DFT results

rocksalt ZrN (Fm-3m); revPBE; density of electronic states g(E) within roughly 0.2 eV on either side of the Fermi level: 0.347 states/eV per atom; average Fermi velocity: 9.847 10⁵ m/s; Voigt–Reuss–Hill shear modulus: 147.4 GPa; Hill-averaged Young's modulus: 367.4 GPa; elastic constant C11: 510.8 GPa; elastic constant C12: 106.9 GPa; vs lab value: shear modulus = 153 GPa (rock salt, average shear modulus), Young's modulus = 392 GPa (polycrystal, sound velocity), C11 = 471 GPa (rock salt), C12 = 88 GPa (295 K, neutron scattering)
Ca₃MgPd (Pm-3m); r²SCAN; computed bandgap energy: 0.00 eV
wurtzite AlN (P63mc); HSE06@PBE; computed min. direct gap: 5.523 eV; vs lab value: band gap = 6.2 eV (2H, direct)
ScLiS2 (P3m1); PBEsol; formation energy per atom: -1.80 eV atom⁻¹
Cd₅(BO₃)₃F (Cm); HSE06; computed bandgap energy: 3.39 eV
TlAlSiS₄ (I222); HSE06; total magnetic moment per atom: 0.00 μB per atom
VMnBe₄ (F-43m), non-spin-polarized; r²SCAN; formation energy per atom: -0.27 eV atom⁻¹
NaCuMnO₄ (Imma); r2SCAN+U; mass density: 4.49 g cm⁻³